First-principles data

According to DFT-r2SCAN, K2Ag4S3 in C2/m, monoclinic has a ratio of bulk modulus to shear modulus of 2.59, a speed of sound (longitudinal) of 3.43 km s⁻¹, a transverse wave speed cT of 1.73 km s⁻¹, a mean sound velocity vm of 1.94 km s⁻¹, a θD of 204 K and a κ_min of 0.48 W m-1 K-1.
At the DFT-r2SCAN level, YbNiH3 in Pm-3m, cubic (remark: metallic, and in good metals electrons carry most of the heat) shows a ratio of bulk modulus to shear modulus of 1.93, a speed of sound (longitudinal) of 4.59 km s⁻¹, a transverse wave speed cT of 2.54 km s⁻¹, a mean sound velocity vm of 2.83 km s⁻¹, a θD of 413 K and a κ_min of 1.3 W m-1 K-1.
At the DFT-r2SCAN level, Mg2Zn2Ga7 in C2/m, monoclinic (remark: metallic, and in good metals electrons carry most of the heat) shows a ratio of bulk modulus to shear modulus of 2.83, a speed of sound (longitudinal) of 3.92 km s⁻¹, a transverse wave speed cT of 1.92 km s⁻¹, a mean sound velocity vm of 2.16 km s⁻¹, a θD of 243 K and a κ_min of 0.62 W m-1 K-1.
According to DFT-r2SCAN, CuZr2Se4 in Fd-3m (remark: metallic, and in good metals electrons carry most of the heat) has a ratio of bulk modulus to shear modulus of 3.03, a speed of sound (longitudinal) of 4.47 km s⁻¹, a transverse wave speed cT of 2.14 km s⁻¹, a mean sound velocity vm of 2.41 km s⁻¹, a θD of 251 K and a κ_min of 0.60 W m-1 K-1.
According to DFT-r2SCAN, DyRu2Zn20 in Fd-3m, cubic (remark: metallic, and in good metals electrons carry most of the heat) has a ratio of bulk modulus to shear modulus of 1.74, a speed of sound (longitudinal) of 4.85 km s⁻¹, a transverse wave speed cT of 2.77 km s⁻¹, a mean sound velocity vm of 3.08 km s⁻¹, a θD of 371 K and a κ_min of 0.95 W m-1 K-1.
At the r2SCAN+rVV10 level, La2AsS in P4/mmm, tetragonal (remark: metallic, and in good metals electrons carry most of the heat) shows a ratio of bulk modulus to shear modulus of 1.73, a speed of sound (longitudinal) of 4.90 km s⁻¹, a transverse wave speed cT of 2.80 km s⁻¹, a mean sound velocity vm of 3.11 km s⁻¹, a θD of 307 K and a κ_min of 0.64 W m-1 K-1.
According to r2SCAN+rVV10, AuGeTe2 in Pmm2, orthorhombic (remark: metallic, and in good metals electrons carry most of the heat) has a ratio of bulk modulus to shear modulus of 2.17, a speed of sound (longitudinal) of 3.50 km s⁻¹, a transverse wave speed cT of 1.87 km s⁻¹, a mean sound velocity vm of 2.09 km s⁻¹, a θD of 214 K and a κ_min of 0.48 W m-1 K-1.
According to DFT-r2SCAN, Ca2InGaN2 in P4mm (remark: metallic, and in good metals electrons carry most of the heat) has a ratio of bulk modulus to shear modulus of 1.49, a speed of sound (longitudinal) of 5.66 km s⁻¹, a transverse wave speed cT of 3.37 km s⁻¹, a mean sound velocity vm of 3.73 km s⁻¹, a θD of 432 K and a κ_min of 1.0 W m-1 K-1.
At the DFT-r2SCAN level, BaMg6Zn4 in P-6m2, hexagonal (remark: metallic, and in good metals electrons carry most of the heat) shows a ratio of bulk modulus to shear modulus of 1.42, a speed of sound (longitudinal) of 4.74 km s⁻¹, a transverse wave speed cT of 2.86 km s⁻¹, a mean sound velocity vm of 3.16 km s⁻¹, a θD of 337 K and a κ_min of 0.75 W m-1 K-1.
At the DFT-r2SCAN level, Zr3MnAl3Si2 in P-62m, hexagonal (remark: metallic, and in good metals electrons carry most of the heat) shows a ratio of bulk modulus to shear modulus of 1.63, a speed of sound (longitudinal) of 6.72 km s⁻¹, a transverse wave speed cT of 3.90 km s⁻¹, a mean sound velocity vm of 4.33 km s⁻¹, a θD of 503 K and a κ_min of 1.2 W m-1 K-1.
At the DFT-r2SCAN level, CuSc5Se4 in I4/m, tetragonal (remark: metallic, and in good metals electrons carry most of the heat) shows a ratio of bulk modulus to shear modulus of 1.61, a speed of sound (longitudinal) of 5.47 km s⁻¹, a transverse wave speed cT of 3.19 km s⁻¹, a mean sound velocity vm of 3.54 km s⁻¹, a θD of 387 K and a κ_min of 0.89 W m-1 K-1.
According to DFT-r2SCAN, ScRhPdGa in I-4m2, tetragonal (remark: metallic, and in good metals electrons carry most of the heat) has a ratio of bulk modulus to shear modulus of 2.61, a speed of sound (longitudinal) of 5.26 km s⁻¹, a transverse wave speed cT of 2.65 km s⁻¹, a mean sound velocity vm of 2.97 km s⁻¹, a θD of 356 K and a κ_min of 0.95 W m-1 K-1.
According to DFT-r2SCAN, Pd8Au2Ge in C2/m, monoclinic (remark: metallic, and in good metals electrons carry most of the heat) has a ratio of bulk modulus to shear modulus of 4.61, a speed of sound (longitudinal) of 4.07 km s⁻¹, a transverse wave speed cT of 1.67 km s⁻¹, a mean sound velocity vm of 1.89 km s⁻¹, a θD of 226 K and a κ_min of 0.67 W m-1 K-1.
At the DFT-r2SCAN level, LaY2PdPt2Sn3 in Amm2, orthorhombic (remark: metallic, and in good metals electrons carry most of the heat) shows a ratio of bulk modulus to shear modulus of 2.12, a speed of sound (longitudinal) of 4.24 km s⁻¹, a transverse wave speed cT of 2.28 km s⁻¹, a mean sound velocity vm of 2.55 km s⁻¹, a θD of 269 K and a κ_min of 0.62 W m-1 K-1.
At the r2SCAN+rVV10 level, Cd2Zn2Te3Se in C2, monoclinic shows a ratio of bulk modulus to shear modulus of 2.63, a speed of sound (longitudinal) of 3.63 km s⁻¹, a transverse wave speed cT of 1.82 km s⁻¹, a mean sound velocity vm of 2.04 km s⁻¹, a θD of 197 K and a κ_min of 0.42 W m-1 K-1.
According to DFT-r2SCAN, Y6RhIn2 in P-62m, hexagonal (remark: metallic, and in good metals electrons carry most of the heat) has a ratio of bulk modulus to shear modulus of 2.28, a speed of sound (longitudinal) of 4.01 km s⁻¹, a transverse wave speed cT of 2.11 km s⁻¹, a mean sound velocity vm of 2.36 km s⁻¹, a θD of 231 K and a κ_min of 0.50 W m-1 K-1.
At the DFT-r2SCAN level, Mn2RhPt9 in P4/mmm (remark: metallic, and in good metals electrons carry most of the heat) shows a ratio of bulk modulus to shear modulus of 2.63, a speed of sound (longitudinal) of 4.43 km s⁻¹, a transverse wave speed cT of 2.23 km s⁻¹, a mean sound velocity vm of 2.50 km s⁻¹, a θD of 302 K and a κ_min of 0.81 W m-1 K-1.
At the DFT-r2SCAN level, CaRu2AsP in I4mm, tetragonal (remark: metallic, and in good metals electrons carry most of the heat) shows a ratio of bulk modulus to shear modulus of 1.50, a speed of sound (longitudinal) of 5.39 km s⁻¹, a transverse wave speed cT of 3.20 km s⁻¹, a mean sound velocity vm of 3.55 km s⁻¹, a θD of 410 K and a κ_min of 0.99 W m-1 K-1.
According to r2SCAN+rVV10, Sc2TeS2 in Immm has a ratio of bulk modulus to shear modulus of 1.66, a speed of sound (longitudinal) of 5.21 km s⁻¹, a transverse wave speed cT of 3.01 km s⁻¹, a mean sound velocity vm of 3.34 km s⁻¹, a θD of 341 K and a κ_min of 0.73 W m-1 K-1.
At the r2SCAN+rVV10 level, SrCu2F8 in C2/m shows a ratio of bulk modulus to shear modulus of 2.75, a speed of sound (longitudinal) of 3.10 km s⁻¹, a transverse wave speed cT of 1.53 km s⁻¹, a mean sound velocity vm of 1.72 km s⁻¹, a θD of 214 K and a κ_min of 0.60 W m-1 K-1.
At the DFT-r2SCAN level, Sr2CaSn9 in P4/mmm (remark: metallic, and in good metals electrons carry most of the heat) shows a ratio of bulk modulus to shear modulus of 1.76, a speed of sound (longitudinal) of 3.58 km s⁻¹, a transverse wave speed cT of 2.04 km s⁻¹, a mean sound velocity vm of 2.27 km s⁻¹, a θD of 222 K and a κ_min of 0.46 W m-1 K-1.
According to DFT-r2SCAN, La2Al17 in R-3m, rhombohedral (remark: metallic, and in good metals electrons carry most of the heat) has a ratio of bulk modulus to shear modulus of 2.60, a speed of sound (longitudinal) of 5.91 km s⁻¹, a transverse wave speed cT of 2.98 km s⁻¹, a mean sound velocity vm of 3.34 km s⁻¹, a θD of 377 K and a κ_min of 0.95 W m-1 K-1.
At the r2SCAN+rVV10 level, C12H9ClN4OS in P-1, triclinic shows a ratio of bulk modulus to shear modulus of 2.63, a speed of sound (longitudinal) of 3.52 km s⁻¹, a transverse wave speed cT of 1.77 km s⁻¹, a mean sound velocity vm of 1.98 km s⁻¹, a θD of 270 K and a κ_min of 0.82 W m-1 K-1.
At the DFT-r2SCAN level, SrAlGe in P-6m2, hexagonal (remark: metallic, and in good metals electrons carry most of the heat) shows a ratio of bulk modulus to shear modulus of 1.33, a speed of sound (longitudinal) of 5.05 km s⁻¹, a transverse wave speed cT of 3.10 km s⁻¹, a mean sound velocity vm of 3.42 km s⁻¹, a θD of 346 K and a κ_min of 0.72 W m-1 K-1. As measured, it has a Debye temperature of 215 K (polycrystal, calorimetric, T^3 term of normal-state low-temperature heat capacity).
At the DFT-r2SCAN level, Ag5F8 in C2/m, monoclinic (remark: metallic, and in good metals electrons carry most of the heat) shows a ratio of bulk modulus to shear modulus of 3.34, a speed of sound (longitudinal) of 2.83 km s⁻¹, a transverse wave speed cT of 1.31 km s⁻¹, a mean sound velocity vm of 1.48 km s⁻¹, a θD of 176 K and a κ_min of 0.49 W m-1 K-1.
According to DFT-r2SCAN, Ti3Nb2Sn in Cmmm, orthorhombic (remark: metallic, and in good metals electrons carry most of the heat) has a ratio of bulk modulus to shear modulus of 2.40, a speed of sound (longitudinal) of 5.49 km s⁻¹, a transverse wave speed cT of 2.84 km s⁻¹, a mean sound velocity vm of 3.18 km s⁻¹, a θD of 362 K and a κ_min of 0.91 W m-1 K-1.
At the r2SCAN+rVV10 level, Ta3SBr7 in Cm shows a ratio of bulk modulus to shear modulus of 1.70, a speed of sound (longitudinal) of 3.03 km s⁻¹, a transverse wave speed cT of 1.74 km s⁻¹, a mean sound velocity vm of 1.93 km s⁻¹, a θD of 197 K and a κ_min of 0.42 W m-1 K-1.
At the DFT-r2SCAN level, MgNi2RhB in P4/mmm, tetragonal (remark: metallic, and in good metals electrons carry most of the heat) shows a ratio of bulk modulus to shear modulus of 1.97, a speed of sound (longitudinal) of 6.45 km s⁻¹, a transverse wave speed cT of 3.55 km s⁻¹, a mean sound velocity vm of 3.95 km s⁻¹, a θD of 515 K and a κ_min of 1.4 W m-1 K-1.
At the DFT-r2SCAN level, TaNi4B2 in Cmmm, orthorhombic (remark: metallic, and in good metals electrons carry most of the heat) shows a ratio of bulk modulus to shear modulus of 2.04, a speed of sound (longitudinal) of 6.47 km s⁻¹, a transverse wave speed cT of 3.53 km s⁻¹, a mean sound velocity vm of 3.94 km s⁻¹, a θD of 547 K and a κ_min of 1.6 W m-1 K-1.
At the DFT-r2SCAN level, NiPt5 in P4/mmm, tetragonal (remark: metallic, and in good metals electrons carry most of the heat) shows a ratio of bulk modulus to shear modulus of 3.17, a speed of sound (longitudinal) of 4.30 km s⁻¹, a transverse wave speed cT of 2.03 km s⁻¹, a mean sound velocity vm of 2.28 km s⁻¹, a θD of 278 K and a κ_min of 0.78 W m-1 K-1.
According to DFT-r2SCAN, YNbO4 in P2/c, monoclinic has a ratio of bulk modulus to shear modulus of 2.32, a speed of sound (longitudinal) of 6.77 km s⁻¹, a transverse wave speed cT of 3.54 km s⁻¹, a mean sound velocity vm of 3.96 km s⁻¹, a θD of 512 K and a κ_min of 1.5 W m-1 K-1.
At the DFT-r2SCAN level, Hf3Co8Pd in R3m, rhombohedral (remark: metallic, and in good metals electrons carry most of the heat) shows a ratio of bulk modulus to shear modulus of 3.07, a speed of sound (longitudinal) of 4.75 km s⁻¹, a transverse wave speed cT of 2.26 km s⁻¹, a mean sound velocity vm of 2.54 km s⁻¹, a θD of 320 K and a κ_min of 0.92 W m-1 K-1.